orthorhombic La$_3$InGe$_2$ in Immm, No. 71 by DFT-r2SCAN -> avg. Im ε$_{inter}$ for λ from 800 to 2500 nm 29
hexagonal PdO$_2$ (palladium dioxide) in P6$_3$mc, No. 186, at 300 K by r2SCAN+rVV10 -> frequency ω at which the normalized cumulative κ$_L$ of 100 nm grains reaches 50% 156 cm⁻¹, frequency ω at which the normalized cumulative κ$_L$ of 100 nm grains reaches 90% 295 cm⁻¹
trigonal Pt$_2$Co$_5$Ni$_3$ in P3m1, No. 156, at 20 GPa by DFT-r2SCAN -> net magnetization 1.17 Bohr magnetons per atom
amorphous Al$_2$O$_3$, substitutional Rh on the Al site (Rh$_{Al}$) by DFT-HSE06 (remark: this method failed its lab check; a learned potential made the glass) -> σ of ε(+1/0) − E$_{VBM}$ over sites 0.22 eV, σ of ε(0/-1) − E$_{VBM}$ over sites 0.43 eV, σ of ε(-1/-2) − E$_{VBM}$ over sites 0.60 eV
BaSn in Cmcm by r2SCAN with spin–orbit coupling (remark: The undoped crystal's own electrons and holes change the coefficient by 10 μV/K or more up to 10²⁰ per cm³ at 300 K, up to 10²⁰ at 600 K and up to 10²¹ at 900 K, and the second set's often at heavier doping and lower temperature too. Those values, of which some even have their sign reversed, hang on the overlap, and on giving electrons and holes the same relaxation time. r2SCAN can close a real gap. HSE06 gives these bands no gap) -> ratio of electrical conductivity to relaxation time at 300 K without doping 54 ×10¹⁸ per Ω m s, ratio of electrical conductivity to relaxation time at 600 K without doping 57 ×10¹⁸ per Ω m s, ratio of electrical conductivity to relaxation time at 900 K without doping 60 ×10¹⁸ per Ω m s
orthorhombic Mg$_2$MnRh$_3$ in Cmmm, No. 65 by DFT-r2SCAN -> largest magnetic moment from the spin density integrated over an atomic sphere 3.74 Bohr magnetons
hexagonal Ni$_2$Nb$_9$S$_6$ in P-62m, No. 189 by DFT-r2SCAN -> ΔH$_f$ -0.89 eV per atom
triclinic C$_{20}$H$_{26}$Cl$_6$N$_6$O$_4$Pu in P-1, No. 2 by r2SCAN+rVV10 -> energy above the ground-state hull 234 meV/atom, cohesive energy of the solid 4.66 eV per atom, density 2.12 g cm⁻³, E$_{form}$ (SOC) -0.436 eV per atom
MnPtGa in P-6m2 by DFT-r2SCAN -> net magnetization 1.39 Bohr magnetons per atom [measured: MnPtGa (Ni2In type, P63/mmc): saturation moment per atom 1.05 μB (powder, magnetometry)]
monoclinic La$_3$Ga$_2$Al$_4$ in C2/m, No. 12 by DFT-r2SCAN -> bare plasma frequency ω$_{pl}$ 3.41 eV, square root of the mean-square Fermi velocity 4.72 ×10⁵ m/s, resistivity–mean free path product (ρλ) 20.8 ×10⁻¹⁶ Ω m², smallest principal plasma frequency 2.87 eV, maximum plasma frequency 3.66 eV, ρ$_{0λ}$ along the best axis 18.3 ×10⁻¹⁶ Ω m²
orthorhombic C$_4$H$_3$IN$_2$ in Pnma, No. 62 by r2SCAN+D3(BJ) -> orientationally averaged effective hole mass (harmonic average) 1.874 m_0
trigonal Cs$_3$GdSb$_2$O$_6$ in P-3m1, No. 164 by DFT-r2SCAN -> net magnetization 0.58 Bohr magnetons per atom
monoclinic C$_{12}$H$_{15}$N$_7$O$_2$ in P2$_1$/m, No. 11 by r2SCAN+rVV10 -> nearest-neighbour bond length d(H–N) 1.01 Å, nearest-neighbour bond length d(C–H) 1.08 Å, nearest-neighbour bond length d(C–O) 1.23 Å, nearest-neighbour bond length d(C–N) 1.32 Å, closest C–C contact distance 1.36 Å
LiIO3 in Pna21 by DFT-r2SCAN -> ΔH$_f$ -1.00 eV per atom [measured: LiIO3 (P63): formation enthalpy -120.31 kcal/mol (298 K)]
tetragonal CaPt$_4$Ga$_2$ in P4$_2$/mnm, No. 136 by DFT-r2SCAN -> elastic constant C$_{11}$ 201 GPa, elastic constant C$_{12}$ 150 GPa, elastic constant C$_{13}$ 130 GPa, elastic constant C$_{33}$ 247 GPa, elastic constant C$_{44}$ 58.9 GPa, elastic constant C$_{66}$ 85.4 GPa
orthorhombic CaLa$_4$Sb$_5$ in Immm, No. 71 by r2SCAN+rVV10 -> N(E$_F$) including spin-orbit coupling 0.39 per eV per atom
YSc2Cu9 in R-3m by DFT-r2SCAN -> mean Bader effective charge Q$_B$ of Y 1.72 e, mean Bader effective charge Q$_B$ of Sc 1.52 e, mean Bader effective charge Q$_B$ of Cu -0.53 e
rhombohedral Y$_8$AsTe$_4$S$_3$ in R-3m, No. 166 by r2SCAN+rVV10 -> rigidity modulus 46.7 GPa, Young's modulus 117 GPa, Poisson's ratio 0.25, density 5.72 g cm⁻³, bulk modulus B 79.1 GPa, universal anisotropy index (5G_V/G$_R$ + K$_V$/K$_R$ − 6) 1.1
orthorhombic CsAgPuS$_3$ in Cmcm, No. 63 by r2SCAN+rVV10 -> ΔH$_f$ -1.44 eV per atom
substitutional C on Ge or Si sites at the Si$_{0.5}$Ge$_{0.5}$/Ge(001) interface, 1.55×10¹⁴ per cm² by DFT-r2SCAN (remark: the alloy is an ordered stand-in) -> energy of segregation from the germanium interior to the interface -0.22 eV, impurity segregation energy (interface minus bulk Si$_{0.5}$Ge$_{0.5}$) -0.06 eV, dopant energy difference (Si$_{0.5}$Ge$_{0.5}$ interior minus Ge interior) -0.16 eV, change in the band discontinuities (Si$_{0.5}$Ge$_{0.5}$ minus germanium) 0.01 eV
C11H21AuCl4N2 in Cmc21 by r2SCAN+rVV10 -> mean Bader effective charge Q$_B$ of N -1.31 e, mean Bader effective charge Q$_B$ of H 0.05 e, mean Bader effective charge Q$_B$ of Au 0.81 e, mean Bader effective charge Q$_B$ of C 0.23 e, mean Bader effective charge Q$_B$ of Cl -0.42 e
InSe3 in P1, at 300 K by r2SCAN+rVV10 -> lattice thermal conductivity along the a axis 2.0 W/(m·K), LTC along the b-axis 0.60 W/(m·K), κ$_{ph}$ ∥ c 0.87 W/(m·K)
film of crystalline Hf$_3$NbN$_4$ on ZrO$_2$, interfacial oxygen 4.5 nm⁻² by r2SCAN with HSE06 band edges (remark: a learned potential made the glass; doubtful) -> p-SBH 3.669 eV
triclinic Cu$_2$PuO$_6$ in P-1, No. 2 by r2SCAN+U+rVV10 -> average volume per atom 11.7 Å3/atom
orthorhombic CaPb$_7$Zr$_4$Ti$_4$O$_{24}$(1 1 0) surface in Fmm2, No. 42 by DFT-r2SCAN -> E$_{surf}$ 0.90 J/m^2
SrO(100)/rhombohedral GeTe(11-20) heterostructure by r2SCAN+rVV10 with HSE06 band edges -> conduction band offset ΔE$_c$ (positive if lower in GeTe) 3.45 eV
tetragonal Ba$_4$Fe$_2$S$_4$I$_5$ in I4/m, No. 87 by r2SCAN+rVV10 (remark: without LO-TO splitting) -> highest phonon wavenumber at q = 0 (without LO–TO splitting) 401 cm⁻¹
C11H11N5O5 in P-1 by r2SCAN with spin–orbit coupling -> valence-band spin splitting 0.00 meV, spin-splitting coefficient α$_{VB}$ 0.00 eV Å, SOC-induced conduction-band spin splitting 0.00 meV, conduction-band spin-splitting constant α 0.00 eV Å
rhombohedral Cs$_2$Rb$_3$CuSb$_2$ in R-3m, No. 166 by r2SCAN+rVV10 -> density of states effective mass for electrons 0.23 m_0, N$_c$ at 300 K 2.8e+18 cm^-3, energy of the next conduction band above the lowest one 0.57 eV, hole mass 2.4 m_0, hole DOS mass m$_{dh}$ 5.8 m_0, valence band effective density of states N$_v$ at 300 K 3.5e+20 cm^-3
hexagonal CdSe(0001)A/BaMg$_2$P$_2$(0001) heterostructure by r2SCAN+rVV10 with HSE06 band edges -> valence band offset ΔE$_v$ (positive if lower in BaMg$_2$P$_2$) -0.48 eV, conduction band offset ΔE$_c$ (positive if lower in BaMg$_2$P$_2$) -0.77 eV
R-3c Zr3O(0001) on I4122 CdAs2(110) by r2SCAN+rVV10 (remark: this method failed a lab check: work of separation) -> work of separation 2.94 J/m^2
As$_{0.733}$Sb$_{1.267}$Te$_3$ in R-3m, No. 166, configurationally random alloy by r2SCAN+rVV10 -> mean nearest-neighbour As–Te distance 2.97 Å, mean nearest-neighbour Sb–Te distance 3.07 Å